Compound	Space group	System	Method	Remark	Result	experiment
HfSnS2Te2	#10	-	rev-vdW-DF2	-	formation energy -0.70 eV/atom	-
ZnGa4P4S	#160	-	r²SCAN+rVV10	-	density ρ 4.16 g/cm3; decomposition energy (negative if stable) 14 meV atom⁻¹; crystal binding energy relative to isolated atoms 3.70 eV/atom	-
YRu4Sb12	#204	-	r²SCAN	-	formation energy -0.33 eV/atom	-
CsLiSnCl6	#149	-	r²SCAN+rVV10	-	hole effective mass in the ab plane 6.6 m_e; hole effective mass along c 40 m_e	-
MgBr2·4H2O	#14	-	r²SCAN+rVV10	-	E(VB) − E(VB−1) 0.04 eV	-
TlCl2Br	#8	-	rVV10	-	formation energy -0.80 eV/atom	-
HfPtS4	#12	sheet, 1 layer	rev-vdW-DF2	-	energy of cleavage 0.29 J m⁻²	-
MgTi2O4	#227	point defect Ni(Ti), 25% Ni	v2-sregTM	doubtful: a missing or small moment may come from starting with too little spin, or none	electronic density of states near the Fermi level (within about 0.4 eV) 0.496 states/eV per atom; spin polarization near the Fermi level -14.60 %; cell spin magnetic moment 1.861 μB	-
SrPd4P6	C2/c	-	r²SCAN shifted to the HSE06 gap	-	long-wavelength limit of the optical refractive index n_∞ 4.81; electronic part of the relative permittivity (ε_el) 23.1; index of refraction at 589 nm 4.69; optical birefringence (λ → ∞) 0.213; refractive-index anisotropy at 589 nm 0.738; direct-transition absorption onset at α = 1 × 10⁴ cm⁻¹ 0.51 eV	-
C19H16N4S	P-1	-	r²SCAN+rVV10	-	E(VB) − E(VB−1) 0.07 eV	-
Pt3AuB	P-62m	-	r²SCAN, harmonic	-	maximum phonon wavenumber at the r2SCAN level 635 cm^-1; lowest phonon frequency at cell-doubling wave vectors from r2SCAN (negative values denote imaginary modes) 10 cm^-1; r2SCAN first phonon gap ω_top/ω_bottom (no gap = 1) 1.95; one-dimensional root-mean-square displacement of platinum at 0 K from r2SCAN 0.03161 Å; ⟨F⟩_Pt (r²SCAN) 177 N/m; one-dimensional root-mean-square displacement of platinum at 298 K from r2SCAN 0.085 Å	-
CdGa3	#65	-2% uniaxial strain along [010]	PBEsol	doubtful: it relaxed to a cell whose proportions differ from the given one's by over 8%	volume per atom 18.7 Å3/atom	-
2H-molybdenum diselenide	#194	-	Boltzmann equation in r²SCAN+rVV10	-	relative coherence contribution to the lattice thermal conductivity at room temperature (BTE, r2SCAN) 0.00 %; r2SCAN Boltzmann-transport lattice thermal conductivity anisotropy (highest/lowest direction) at room temperature 29.93; r2SCAN BTE phonon thermal conductivity κ_ph in the direction of poorest heat conduction at room temperature 1.64 W m⁻¹ K⁻¹; mean fractional phonon linewidth at room temperature from r²SCAN Boltzmann transport calculations 0.30 %; isotropically averaged lattice contribution to the thermal conductivity at room temperature (vdW-corrected r2SCAN) 33.3 W m⁻¹ K⁻¹	thermal conductivity = 2.5 W/(m K) (along c, 295 K, time-domain thermoreflectance)
HfV2B4	#71	-	r²SCAN	-	magnitude of e²qQ/h at the V site 4.30 MHz; highest nuclear quadrupole resonance frequency of vanadium 0.871 MHz	-
GaAs0.625P0.375–In0.6875Ga0.3125P heterointerface (substrate: GaAs(001))	-	-	HSE06 with spin–orbit coupling	-	barrier height for electrons going from GaAs0.625P0.375 to In0.6875Ga0.3125P -0.207 eV; barrier height for holes going from GaAs0.625P0.375 to In0.6875Ga0.3125P 0.272 eV; computed band gap of GaAs0.625P0.375 1.605 eV; computed band gap of In0.6875Ga0.3125P 1.670 eV	-
ScAsS3	#62	at 600 K	r²SCAN+rVV10	-	median free path of the heat carriers 7.0 nm; median group velocity of heat-carrying phonons 2.2 km s⁻¹; median τ of heat-carrying phonons 3.1 ps	-
HgZnSnTe2Se2	#113	temperature: 300	Boltzmann equation in PET-MAD, on a structure that the potential relaxed and DFT didn't	-	Tr(κ_L)/3 at room temperature (BTE, ML interatomic potential) 1.24 W m⁻¹ K⁻¹; lattice thermal conductivity (LTC) along the highest-LTC direction, MLFF-based BTE, 300 K 1.32 W m⁻¹ K⁻¹; min. principal κ_L (300 K, BTE, MLIP) 1.08 W m⁻¹ K⁻¹; lattice thermal conductivity anisotropy ratio κ_max/κ_min at room temperature (BTE, machine-learned potential) 1.22; Tr(κ_L)/3 of the isotope-pure crystal at room temperature from the phonon Boltzmann equation with an ML interatomic potential 1.25 W m⁻¹ K⁻¹; mean frequency-normalised phonon linewidth at room temperature from MLIP-based Boltzmann transport 2.31 %	-
TaB	Cmcm	partner: GaN(10-10)	r²SCAN+rVV10 with HSE06's edges	-	n-type Schottky barrier height on GaN(10−10) (r2SCAN+rVV10 with HSE06 band edges) 1.22 eV; Φ_Bp at the GaN(10−10) interface (r2SCAN+rVV10, HSE06 band edges) 2.03 eV	-
wurtzite aluminum nitride	#186	Be(Al)–V(Al)	HSE06	Be_Al–v_Al(-4) may not be converged; Be_Al–v_Al can rearrange into a lower defect; v_Al can rearrange into a lower defect	pairing energy for Fermi energy at the conduction band edge (energy cost of separating the pair) -1.44 eV	-
WB contact to InGaP2(001)	-	-	r²SCAN	-	interfacial energy 1.66 J m⁻²	-
La4CoRh5Sn4	#6	-	PBEsol	-	formation energy -0.61 eV/atom	-
TiN(100)/AlSb(110) stack	-	-	r²SCAN+rVV10	this method failed a lab check: work of separation	separation work 0.72 J m⁻²	-
Na3SbO3(110)	#217	top layer Na, then O and Sb and, on the other side, top layer 2 Na, then 2 O	r²SCAN	-	surface energy γ̄ (mean of top and bottom surfaces) 0.48 J m⁻²; offset of occupied surface levels above the VB edge 0.15 eV; lowest empty surface level below the bottom of the conduction band 0.47 eV; directionally averaged mean tensile surface stress f 0.0 N/m	-
VPb2I6	#12	-	LC-ωPBE	-	computed VBM–CBM gap 6.84 eV	-